Calculated properties

Within r2SCAN meta-GGA, MgHg3ZnTe5 (R3m) (+2.4% uniaxial strain along [11-20]) is found to have a lowest optical phonon at the zone centre (negative if imaginary) of 16.43 cm⁻¹. Within PET-MAD-S 1.6 (machine-learned potential), Ba<sub>2</sub>Ag<sub>3</sub>Se<sub>2</sub>S<sub>2</sub> (#139) is found to have a lowest optical phonon at the zone centre (negative if imaginary) of 12.29 cm⁻¹. MnCoRhSn (#47) was studied in r2SCAN meta-GGA (remark: doubtful: it relaxed to a cell whose proportions differ from the given one's by over 8%), where its lowest optical phonon at the zone centre (negative if imaginary) equals 106.8 cm⁻¹. Nb<sub>2</sub>TaMo (#12) was studied in PET-MAD-S 1.6 (machine-learned potential), where its lowest optical phonon at the zone centre (negative if imaginary) equals 104.0 cm⁻¹. Li<sub>3</sub>Lu<sub>2</sub>ScSe<sub>6</sub> (#162) was studied in MACE-MPA-0 (machine-learned potential), where its lowest optical phonon at the zone centre (negative if imaginary) equals 61.04 cm⁻¹. Within r2SCAN meta-GGA, HfMnCoRh (#216) is found to have a lowest optical phonon at the zone centre (negative if imaginary) of 172.5 cm⁻¹. Within PET-MAD-S 1.6 (machine-learned potential), Rb<sub>2</sub>MgCdAs<sub>2</sub> (#115) is found to have a lowest optical phonon at the zone centre (negative if imaginary) of 68.65 cm⁻¹, a mean lattice thermal conductivity at 300 K of 2.319 W/(m K), a lattice thermal conductivity across the c axis at 300 K of 2.940 W/(m K), a lattice thermal conductivity along the c axis at 300 K of 1.079 W/(m K) and a mean lattice thermal conductivity at 300 K with a single isotope of each element of 2.335 W/(m K). HfZr<sub>4</sub>S<sub>3</sub>Se<sub>7</sub> (#156) was studied in CHGNet 0.3.0+D3(BJ) (machine-learned potential), where its lowest optical phonon at the zone centre (negative if imaginary) equals 10.25 cm⁻¹. AlIn<sub>6</sub>GaN<sub>8</sub> (#156) was studied in PET-OMAD-S (machine-learned potential), where its lowest optical phonon at the zone centre (negative if imaginary) equals 37.02 cm⁻¹, its mean lattice thermal conductivity at 300 K equals 43.33 W/(m K), its lattice thermal conductivity across the c axis at 300 K equals 50.78 W/(m K), its lattice thermal conductivity along the c axis at 300 K equals 28.43 W/(m K) and its mean lattice thermal conductivity at 300 K with a single isotope of each element equals 43.81 W/(m K). Within r2SCAN meta-GGA, Mg3Hf2TiIr3Ga3 (Imm2) (+3.6% biaxial strain in the (001) plane) is found to have a lowest optical phonon at the zone centre (negative if imaginary) of 45.68 cm⁻¹, a mean electronic relative permittivity of 18.98 and a long-wavelength refractive index (mean over directions) of 4.356. Within DFT (PBEsol), CdNbNi<sub>2</sub> (#123) (using the CdNbPt<sub>2</sub> cell parameters) is found to have a lowest optical phonon at the zone centre (negative if imaginary) of 62.16 cm⁻¹. Within HSE06 hybrid DFT, CaLi<sub>2</sub>InS<sub>4</sub> (#121) is found to have a lowest optical phonon at the zone centre (negative if imaginary) of 106.4 cm⁻¹. Within PET-OMat-S (machine-learned potential), Ca2CoZnO6 (C2/m) is found to have a lowest optical phonon at the zone centre (negative if imaginary) of 65.21 cm⁻¹. Within DFT (PBEsol), Y<sub>2</sub>ZnGa (#123) is found to have a lowest optical phonon at the zone centre (negative if imaginary) of 109.7 cm⁻¹, a resistivity from phonons at 300 K (in the basal plane) of 34.93 μΩ cm, a resistivity from phonons at 300 K (along c) of 41.78 μΩ cm, an electron-phonon coupling constant λ of 0.324 and an electrons' mean free path at 300 K of 6.273 nm. Within DFT (PBEsol), NaBiW2O8 (I-4) is found to have a lowest optical phonon at the zone centre (negative if imaginary) of 62.30 cm⁻¹. Within GFN1-xTB (tight binding), MoSi<sub>5</sub>Ge<sub>6</sub> (#156) is found to have a lowest optical phonon at the zone centre (negative if imaginary) of 28.42 cm⁻¹. Within DFT (PBEsol), titanite-type CaGe<sub>2</sub>O<sub>5</sub> (#15) (biaxially strained by -2% in the (001) plane) is found to have a lowest optical phonon at the zone centre (negative if imaginary) of 67.49 cm⁻¹, a mean electronic relative permittivity of 3.876 and a long-wavelength refractive index (mean over directions) of 1.969. Within PET-OMAD-S (machine-learned potential), Cu<sub>3</sub>AsS<sub>4</sub> (#121) is found to have a lowest optical phonon at the zone centre (negative if imaginary) of 72.82 cm⁻¹, a mean lattice thermal conductivity at 300 K of 6.164 W/(m K), a lattice thermal conductivity across the c axis at 300 K of 6.415 W/(m K), a lattice thermal conductivity along the c axis at 300 K of 5.662 W/(m K) and a mean lattice thermal conductivity at 300 K with a single isotope of each element of 6.212 W/(m K). Experimentally, Cu3AsS4 (Pmn21) has a thermal conductivity of 3.02 W/(m K) (300 K). Experimentally, Cu3AsS4 (enargite, Pmn21) has a thermal conductivity of 3.02 W/(m K). Within HSE06 hybrid DFT, Cd<sub>2</sub>HgZnTe<sub>4</sub> (#156) (+6.75% [0001]/[11-20] shear strain) is found to have a lowest optical phonon at the zone centre (negative if imaginary) of 21.95 cm⁻¹. Within SevenNet-l3i5 (machine-learned potential), MgScZr<sub>2</sub> (#25) is found to have a lowest optical phonon at the zone centre (negative if imaginary) of 82.52 cm⁻¹. Within vdW-DF-cx, magnesium boron nitride (#123) (biaxially strained by -1.5% in the (001) plane) is found to have a lowest optical phonon at the zone centre (negative if imaginary) of 145.3 cm⁻¹. Within PET-OMAD-S (machine-learned potential), BaCaZn<sub>2</sub>Ge<sub>2</sub> (#164) is found to have a lowest optical phonon at the zone centre (negative if imaginary) of 66.31 cm⁻¹. Within PET-MAD-S 1.6+D3(BJ) (machine-learned potential), AgGa<sub>3</sub>As<sub>2</sub>Se<sub>2</sub> (#115) (biaxially strained by +2.4% in the (110) plane) is found to have a lowest optical phonon at the zone centre (negative if imaginary) of 32.23 cm⁻¹. AgAuAl<sub>2</sub>O<sub>4</sub> (#187) was studied in DFT (PBEsol), where its lowest optical phonon at the zone centre (negative if imaginary) equals 59.84 cm⁻¹, its mean electronic relative permittivity equals 7.355, its mean lattice thermal conductivity at 300 K equals 35.70 W/(m K), its lattice thermal conductivity across the c axis at 300 K equals 41.42 W/(m K), its lattice thermal conductivity along the c axis at 300 K equals 24.27 W/(m K) and its mean lattice thermal conductivity at 300 K with a single isotope of each element equals 35.96 W/(m K).